[HSEsol] MoO3 (P63, no. 173): theoretical band gap = 3.63 eV; vs measured: MoO3 (orthorhombic alpha-MoO3, Pnma): band gap = 3.2 eV
[r2SCAN+rVV10] TlTeS (P1, no. 1): density = 6.71 g/cm³, energy above competing phases = 33 meV/atom, cohesive energy = 2.86 eV/atom
[HSE06 + SOC] ordered Hg0.5Cd0.5Te (Pmn21, no. 31), conduction electrons: Seebeck coefficient at 900 K (doping 1e+18 per cm³) = -235 μV/K, Seebeck coefficient at 900 K (doping 1e+19 per cm³) = -122 μV/K
[r2SCAN meta-GGA] HfSbH (P-6m2, no. 187): mean Bader basin volume (Hf) = 13.8 Å³, mean Bader basin volume (Sb) = 27.7 Å³, mean Bader basin volume (H) = 6.4 Å³
[r2SCAN meta-GGA] Ni2Fe3Te3 (Cmcm, no. 63): net magnetic moment = 0.00 μB/atom
[r2SCAN+rVV10] amorphous 70.9Ta2O5·10.9Nb2O5·18.2HfO2 (remark: a learned potential made the glass): harmonic heat capacity (100 K) = 0.133 J/(g K), harmonic heat capacity (150 K) = 0.194 J/(g K), harmonic heat capacity (200 K) = 0.242 J/(g K), harmonic heat capacity (250 K) = 0.277 J/(g K), harmonic heat capacity (300 K) = 0.304 J/(g K), harmonic heat capacity (400 K) = 0.340 J/(g K)
[r2SCAN meta-GGA] Ag2Mn3V3O12 (C2/c, no. 15), (001) surface plane, outermost layer Ag, subsurface O and, on the other side, outermost layer O, subsurface O and MnVO: mean surface energy = 0.83 J/m², mean tensile surface stress averaged over directions = 1.3 N/m
[r2SCAN+U shifted to the HSE06 gap] V4O3F9 (P1): theoretical onset above band gap = 0.41 eV, onset of direct absorption at 10 per μm = 2.98 eV, direct absorption at 589 nm = 0.00 per μm, efficiency of an ideal solar cell 0.5 μm thick by direct absorption = 9.7 %
[r2SCAN meta-GGA] Co9Ge4B2 (I-42m, no. 121): bulk modulus = 207 GPa
[r2SCAN+rVV10 with HSE06 band edges] cubic zinc telluride (110)/orthorhombic germanium monosulfide (100) heterojunction: valence offset (film less substrate) = -0.273 eV, conduction offset (film less substrate) = 0.0719 eV
[r2SCAN+U] GdCoTeO6 (P-31c, no. 163): electron mass (in the ab plane) = 4.7 m_e, electron mass (along c) = 7.7 m_e
[r2SCAN+U] Rb2K4Co2O5 (P42/mnm, no. 136): bulk modulus = 41 GPa
[r2SCAN meta-GGA] Ba2RhZn3Sn4 (P-4m2, no. 115): wavelength (dip in reflectance) = 720 nm, reflectance (dip in reflectance) = 54 %
[r2SCAN+rVV10] C16H17ClN4OS (P-1, no. 2): mean Bader basin volume (C) = 9.2 Å³, mean Bader basin volume (H) = 6.2 Å³, mean Bader basin volume (O) = 17.6 Å³, mean Bader basin volume (N) = 16.5 Å³, mean Bader basin volume (S) = 26.2 Å³, mean Bader basin volume (Cl) = 30.9 Å³
[r2SCAN+rVV10] Rb3PmTb2Se6 (C2/m, no. 12): hole mass (along b) = 0.53 m_e, hole mass (along a) = 0.53 m_e, hole mass (normal to the ab plane) = 3.3 m_e
[r2SCAN meta-GGA] ordered Mg0.5Hg0.5O (R-3m, no. 166), calcium replacing magnesium, 1 in every 13 substituted: lattice constant a = 3.227 Å, lattice constant c = 18.09 Å, mean distance from the doped site to its 6 nearest neighbours = 2.309 Å, change in volume per atom = 2.008 %